{"compound": "ZrF4", "space_group": "C2/c", "method": "hybrid DFT (HSE06)", "calculated band gap [eV]": 7.0}
{"compound": "AlSb alloyed with 10% AlAs, co-doped with 10^19.78 cm⁻³ Si and 10^19.5 cm⁻³ Te and grown at 900 °C with an anion share of 0", "method": "HSE (33% exact exchange) defect energies in mass action", "log10 of the holes per cm³": 19.41, "log10 of the solubility per cm³": 19.62, "supersaturation [eV]": 0.139}
{"compound": "layered perovskite Sr₂MoO₄", "space_group": "I4/mmm", "method": "DFT (r2SCAN)", "formation energy [eV per atom]": -2.7}
{"compound": "zinc-blende CdTe", "space_group": "F-43m", "system": "-1.5% uniaxial strain along [001]", "measured": "unstrained CdTe (F-43m): band gap 1.51 eV (single crystal, 300 K, optical absorption)", "method": "PBEsol+D3(BJ)", "calculated smallest direct gap [eV]": 0.632}